Compound	Space group	Case	Functional	Remark	Result	experiment
monoclinic Cl2FMn	C2/m	-	r²SCAN+U	-	E_hull 18 meV atom⁻¹; calculated density 2.93 g/cc	-
Hg2P3Cl	C2/c	at 300 K	r2SCAN	-	third-order force as a percentage of the second-order force for classical thermal displacements 16; 4ph percentage of the scattering rate of heat-carrying modes 32; percentage contribution of tunneling to thermal conductivity 7	-
lanthanum hafnate pyrochlore	-	Mg_La, in the growth regime where the defect forms most readily	r²SCAN with HSE06 band edges	-	charge-state +1 formation energy (E_F at the VB maximum) 1.86 eV; charge-state 0 formation energy (E_F at the VB maximum) 2.18 eV; charge-state -1 formation energy (E_F at the VB maximum) 3.06 eV	-
trigonal BPt2 (20-21) surface	P-3m1	-	r²SCAN+rVV10	-	surface energy per unit area 1.75 J/m2	-
silicon	-	Sn_Si, in the growth regime where the defect forms most readily	r²SCAN with HSE06 band edges	-	formation energy (E_F = E_g/2) 0.66 eV	-
monoclinic CuLaSe2	P2_1/c	Va_Cu, in the growth regime where the defect forms most readily	r²SCAN with HSE06 band edges	-	charge-state 0 formation energy (E_F at the VB maximum) 0.65 eV; charge-state -1 formation energy (E_F at the VB maximum) 0.67 eV	-
InAs(110)/K2Se(110) heterostructure	-	-	r²SCAN+rVV10 with HSE06 band edges	-	valence band offset ΔE_v (positive if lower in K2Se) 1.33 eV; conduction band offset ΔE_c (positive if lower in K2Se) -1.34 eV	-
1T-hafnium disulfide	-	Cu_Hf, 1/9 substitution	r²SCAN+rVV10	doubtful: the moment doesn't fit the electron count, so bands are partly filled on this k-mesh	computed maximum gap around the Fermi energy 0.703 eV; computed E_gap (HOMO-LUMO) 0.000 eV	undoped HfS2 (CdI2-type layered hexagonal, P-3m1): band gap = 2.01 eV (single crystal, 300 K, optical absorption)
Gd5Si3 on Si(001), with segregated Pt	-	-	r2SCAN	-	interfacial energy γ -0.25 J/m2	-
cubic Ag3P6Si3Sn2	I-43m	C_P	r²SCAN with HSE06 band edges	-	acceptor level (0/1-) above E_v 0.02 eV; acceptor level (0/1-) below E_c 0.49 eV	-
C2ZnN2	I-42d	at 12 GPa	HSE06+BSE	-	lowest direct exciton binding energy 1.203 eV; energy of the first bright exciton 5.198 eV; refractive index n at 589 nm with electron-hole interaction 1.873	C2ZnN2 (Pn-3m) at ambient pressure: refractive index = 1.47 (powder, at 589 nm, grain immersion in white light)
orthorhombic BaN4ZnZr2	Cmcm	-	r²SCAN with spin–orbit coupling	The undoped crystal's own electrons and holes change the coefficient by 10 μV/K or more up to 10¹⁹ per cm³ at 900 K, and the second set's often at heavier doping and lower temperature too. Those values hang on the gap, and on giving electrons and holes the same relaxation time. r2SCAN usually makes a gap too narrow. HSE06 gives these bands a gap of 1.49 eV	n_i at 600 K 1.9e+16 per cm³; n_i at 900 K 6.8e+17 per cm³	-
Mo3BN6	Cmc21	no spin	r2SCAN	-	ΔE_f -0.19 eV/atom	-
tetragonal CaLa2Pd4Sb3	P-4m2	-	r2SCAN	-	EFG tensor eigenvalue V_zz for Ca 3.76 ×10²¹ V/m²; η_Q(Ca) 0.00; magnitude of C_Q(Ca) 3.71 MHz; highest nuclear quadrupole resonance frequency of calcium 0.795 MHz; EFG tensor eigenvalue V_zz for La 6.50 ×10²¹ V/m²; η_Q(La) 0.25	-
tetragonal EuF6NaRb2	I4/m	-	r2SCAN	-	magnetization 0.40 T	-
defect chalcopyrite CdIn2Te4	I-4	electrons	r²SCAN with spin–orbit coupling	-	thermopower at 300 K for a doping level of 1e+18 cm⁻³ -239 μV/K; thermopower at 300 K for a doping level of 1e+19 cm⁻³ -88 μV/K; thermopower at 300 K for a doping level of 1e+20 cm⁻³ -62 μV/K	-
orthorhombic GeRuSe	Pmn2_1	holes	r²SCAN with spin–orbit coupling	The undoped crystal's own electrons and holes change the coefficient by 10 μV/K or more up to 10¹⁸ per cm³ at 600 K and up to 10²⁰ at 900 K, and the second set's often at heavier doping and lower temperature too. Those values, of which some even have their sign reversed, hang on the gap, and on giving electrons and holes the same relaxation time. r2SCAN usually makes a gap too narrow. HSE06 gives these bands a gap of 1.10 eV	thermopower at 600 K for a doping level of 1e+18 cm⁻³ 506 μV/K; thermopower at 600 K for a doping level of 1e+19 cm⁻³ 561 μV/K; thermopower at 600 K for a doping level of 1e+20 cm⁻³ 369 μV/K; thermopower at 600 K for a doping level of 1e+21 cm⁻³ 190 μV/K	-
Ge2N2O	Cmc21	+2% uniaxial strain along [010]	PET-OMat-S (machine-learned potential)	-	atomic volume 14.4 Å3/atom	unstrained Ge2N2O (Cmc21): volume = 13.68 Å³/atom (diffraction)
Fm-3m NaH(100) on Fd-3m Si(111), fit 3	-	-	r²SCAN+rVV10	-	smallest cross-interface atomic separation 1.54 Å	-
SrPdAg4	P-6m2	-	r2SCAN	-	wavenumber of the lowest-lying optical phonon at the Brillouin zone centre (negative if imaginary) 57.52 cm⁻¹	-
Sc3CoC4 on 3C-SiC(001)	-	-	r2SCAN	-	interfacial energy γ 1.55 J/m2	-
tetragonal AgMgZr4	P4/mmm	-	PBEsol	-	atomic volume 21.4 Å3/atom	-
trigonal O6Sb2V	P-31m	-	r²SCAN+U	-	compression modulus 140 GPa	-
triclinic GeK2Se3	P-1	As_Se, 2i, frac. coords. 0.28 0.96 0.47, growth conditions minimizing the defect's E_form	r²SCAN+rVV10 with HSE06 band edges	-	formation energy (E_F = E_g/2) 1.16 eV	-
trigonal Al3As2P	P3m1	6 GPa	PBEsol	-	wavenumber of the lowest-lying optical phonon at the Brillouin zone centre (negative if imaginary) 56.88 cm⁻¹; lattice thermal conductivity (κ_xx + κ_yy + κ_zz)/3 at 300 K 38.90 W/m-K; phonon thermal conductivity κ_ph in the plane normal to c at 300 K 41.35 W/m-K; lattice thermal conductivity κ_L along c at 300 K 33.99 W/m-K; orientation-averaged phonon thermal conductivity at 300 K for isotopically pure material 38.90 W/m-K	-
orthorhombic Cu2I5Rb3	Immm	-	PBEsol	-	atomic volume 35.3 Å3/atom	-
Ag3HBr4	P21	-	r²SCAN+rVV10	-	average QTAIM atomic volume of Ag 20.7 Å³; average QTAIM atomic volume of H 4.5 Å³; average QTAIM atomic volume of Br 31.8 Å³	-
monoclinic As2S3SiY6	C2/m	-	r2SCAN	-	interband part of Im ε(ω) at a photon energy of 3 eV 7.1; interband part of Im ε(ω) at a photon energy of 5 eV 7.0	-
cubic AlBaO6SrTa	F-43m	-	LDA	-	ΔE_f -3.43 eV/atom	-
rhombohedral Au2Zn15Zr2	R-3m	-	r2SCAN	-	interband part of Im ε(ω) at a photon energy of 0.5 eV 83; interband part of Im ε(ω) at a photon energy of 0.75 eV 63; interband part of Im ε(ω) at a photon energy of 1 eV 35; interband part of Im ε(ω) at a photon energy of 1.25 eV 28; interband part of Im ε(ω) at a photon energy of 1.5 eV 24; interband part of Im ε(ω) at a photon energy of 2 eV 18	-
Cs4LiMn3Br12	Im-3m	-	r²SCAN+U+rVV10	-	number of 5p electrons per cesium atom in filled states 6.0; cesium 5p band centre (filled states only, Fermi level at zero) -6.89 eV; number of 3d electrons per manganese atom in filled states 5.2; manganese 3d band centre (filled states only, Fermi level at zero) -3.83 eV; number of 4p electrons per bromine atom in filled states 5.6; bromine 4p band centre (filled states only, Fermi level at zero) -1.84 eV	-
tetragonal Al3RuSc12	P4/mmm	-	r2SCAN	-	average QTAIM atomic volume of Sc 16.0 Å³; average QTAIM atomic volume of Ru 36.2 Å³; average QTAIM atomic volume of Al 36.9 Å³	-